Within r2SCAN+rVV10, CSe2Ta2 in P-3m1, no. 164 is found to have an elastic shear modulus of 52.3 GPa, an elastic modulus (E) of 127 GPa, a transverse contraction ratio of 0.21, a density of 10.2 g/cm3 and a bulk modulus B of 58.1 GPa.
Pt4Sb3SnSr2 in P-4m2, no. 115 was studied in DFT (r2SCAN), where its interband imaginary permittivity ε″ at 3 eV equals 7.0 and its interband imaginary permittivity ε″ at 5 eV equals 7.3.
Within r2SCAN+D3(BJ), KO2SrTl in C2/m, no. 12 is found to have a ΔE_f of -1.91 eV atom⁻¹.
NiCu2Al in P4/mmm was studied in DFT (PBEsol), where its single-crystal elastic constant C13 equals 139.4 GPa, its single-crystal elastic constant C33 equals 225.6 GPa, its single-crystal elastic constant C44 equals 100.1 GPa, its direction-averaged ω_p equals 6.436 eV, its in-plane Drude plasma frequency equals 6.861 eV and its unscreened plasma frequency along c equals 5.490 eV.
Within DFT (r2SCAN), MgScY in P4/nmm, no. 129 is found to have a V_zz(Y) of -2.04 ×10²¹ V/m², an EFG asymmetry parameter η at the Y site of 0.00, a V_zz(Sc) of 0.03 ×10²¹ V/m², a V_zz(Mg) of -0.27 ×10²¹ V/m², an EFG asymmetry parameter η at the Mg site of 0.00 and an unsigned quadrupole coupling constant (QCC) of Mg of 1.32 MHz.
Within r2SCAN+D3(BJ), CO2 in Pa-3 is found to have a ΔE_f of -1.41 eV atom⁻¹.
Within DFT (r2SCAN), TbMg in Pm-3m is found to have an interband imaginary permittivity ε″ at 0.5 eV of 22, an interband imaginary permittivity ε″ at 0.75 eV of 20, an interband imaginary permittivity ε″ at 1 eV of 19, an interband imaginary permittivity ε″ at 1.25 eV of 26, an interband imaginary permittivity ε″ at 1.5 eV of 29 and an interband imaginary permittivity ε″ at 2 eV of 20.
CdPb3SSeTe2 in Cm, no. 8 was studied in DFT (r2SCAN), where its calculated E_g (direct) equals 1.145 eV.
Within DFT (r2SCAN), Mg3Rh2 in I4/mmm, no. 139 is found to have an average Mg Bader charge of 1.52 e and an average Rh Bader charge of -2.28 e.
Within hybrid DFT (HSE06), a S_O-O_i pair in alpha-quartz silicon dioxide in P3221, no. 154 (remark: S_O–O_i(+2) has rearranged away from the named sites; the host may rearrange around S_O–O_i(+2); shallow levels aren't counted) is found to have a max. stable charge state of 2 e.
Within r2SCAN+rVV10 with HSE06 band edges, O_Bi in BiI5Sr4 in C2/m, no. 12 is found to have a ZPL energy for electron capture by the +1 charge state of 1.21 eV and an E_rel (e⁻ capture at q = +1) of 0.94 eV.
AuSn2 in Pnnm was studied in DFT (r2SCAN), where its bulk resistivity times mean free path along the axis where the product is largest equals 27.1 ×10⁻¹⁶ Ω m².
Measurements on CaCuO2 (P4/mmm) find an ordered moment of 0.51 μB (for Cu). CaCuO2 in Cmcm, no. 63 was studied in r2SCAN+U, where its maximum on-site magnetic moment equals 0.59 Bohr magnetons, its saturation magnetisation μ_0M_s equals 0.00 T and its energy gain of the FM state over the most stable alternative spin configuration equals -153 meV per magnetic atom.
Gd2HfO5 in Pnma was studied in DFT (r2SCAN), where its m_e* along b equals 0.56 m₀, its effective mass of electrons along the crystallographic c axis equals 0.60 m₀ and its effective mass of electrons along the crystallographic a axis equals 0.67 m₀.
Within r2SCAN+U, Ag2Cl8NpPb in P-1, no. 2 is found to have a d_NN(Ag–Cl) of 2.49 Å, a d_NN(Np–Cl) of 2.60 Å and a d_NN(Pb–Cl) of 2.84 Å.
Within DFT (r2SCAN), CGe2ScY3 in Immm, no. 71 is found to have a ΔE_f of -0.89 eV atom⁻¹.
an O6ReSr2Tm(110) slab in Fm-3m, no. 225 (top layer 2 O, then Sr2TmReO2) was studied in DFT (r2SCAN) (remark: 4f moments left out), where its m_loc of the uppermost Re sites equals 0.34 Bohr magnetons.
LaPt8Y3 in P3m1, no. 156 was studied in DFT (r2SCAN), where its ΔE_f equals -1.10 eV atom⁻¹.
C11H15NO7S2V in P-1, no. 2 was studied in r2SCAN+rVV10, where its net spin moment equals 0.03 μB per atom.
Ca3F8Pb in Pm-3m, no. 221 (under biaxial strain of +1.6% in the (001) plane) was studied in DFT (PBEsol) (remark: without LO-TO splitting), where its highest optical phonon frequency at Γ equals 381 cm-1.
Within DFT (r2SCAN), C2HfTi in R-3m, no. 166 is found to have a PDOS(E_F) of hafnium 5d orbitals per eV per atom of Hf of 0.078, a PDOS(E_F) of titanium 3d orbitals per eV per atom of Ti of 0.12 and a PDOS(E_F) of carbon 2p orbitals per eV per atom of C of 0.14.
amorphous Ge37Te55Se8 was studied in r2SCAN with HSE06's shift (remark: a learned potential made the glass), where its refractive index n at λ = 1550 nm equals 4.475.
Within r2SCAN + spin-orbit coupling, AuGeTb in P63mc, no. 186 (remark: The undoped crystal's own electrons and holes change the coefficient by 10 μV/K or more up to 10²⁰ per cm³ at 300 K, up to 10²⁰ at 600 K and up to 10²⁰ at 900 K, and the second set's often at heavier doping and lower temperature too. Those values, of which some even have their sign reversed, hang on the overlap, and on giving electrons and holes the same relaxation time. r2SCAN can close a real gap. In the DFT code and without spin-orbit coupling, HSE06 gives these bands no gap) is found to have a Seebeck coefficient S (undoped, DOS scattering, 300 K) of 99 μV/K, a Seebeck coefficient S (undoped, DOS scattering, 600 K) of 58 μV/K and a Seebeck coefficient S (undoped, DOS scattering, 900 K) of 44 μV/K.
a Ni6PbY12(211) slab in Im-3, no. 204 (ISPIN = 1) was studied in DFT (PBEsol), where its workfunction equals 3.12 eV.
Experiment gives CaO (Fm-3m) a highest zone-centre phonon of 311 cm⁻¹. rock-salt CaO in Fm-3m was studied in r2SCANh (remark: without LO-TO splitting), where its highest optical phonon frequency at Γ equals 289 cm-1.
a Cd4S3Te(11-20) slab in R3m, no. 160 (10.6 Å thick film) was studied in SG4 (remark: doubtful: it includes the strain energy of another functional's geometry), where its surface energy per unit area equals 0.26 J/m².
Within r2SCAN+U, Br6Mn15O20 in Fm-3m, no. 225 is found to have a distance to the convex hull of 0.0 meV atom⁻¹ and a density of 4.83 g/cm3.
Within DFT (r2SCAN), a Ga2Y(10-11) slab in P6/mmm, no. 191 is found to have a workfunction of 4.09 eV.
CoHfMnRh in F-43m, no. 216 was studied in WC, where its net spin moment equals 1.24 μB per atom.
Ga3Rh4Zn in R-3m, no. 166 was studied in DFT (r2SCAN), where its Ga 4p orbital occupancy per atom equals 2.1 and its normalized first moment of the occupied Ga 4p projected density of states about E_F equals -4.51 eV.
Within DFT (r2SCAN), CrLi7N4 in P42/nmc, no. 137 is found to have a V_zz(Cr) of -6.91 ×10²¹ V/m², an EFG asymmetry parameter η at the Cr site of 0.00, an unsigned quadrupole coupling constant (QCC) of Cr of 25.1 MHz, a Cr NQR frequency ν_NQR (highest line) of 12.5 MHz, a V_zz(N) of -0.98 ×10²¹ V/m² and an EFG asymmetry parameter η at the N site of 0.09.
In2La3Sr in Pmm2, no. 25 was studied in DFT (r2SCAN), where its 11 component of the elastic stiffness tensor in Voigt notation equals 69.6 GPa, its 12 component of the elastic stiffness tensor in Voigt notation equals 17.7 GPa, its 13 component of the elastic stiffness tensor in Voigt notation equals 35.0 GPa, its 22 component of the elastic stiffness tensor in Voigt notation equals 70.2 GPa, its 23 component of the elastic stiffness tensor in Voigt notation equals 16.1 GPa and its 33 component of the elastic stiffness tensor in Voigt notation equals 69.9 GPa.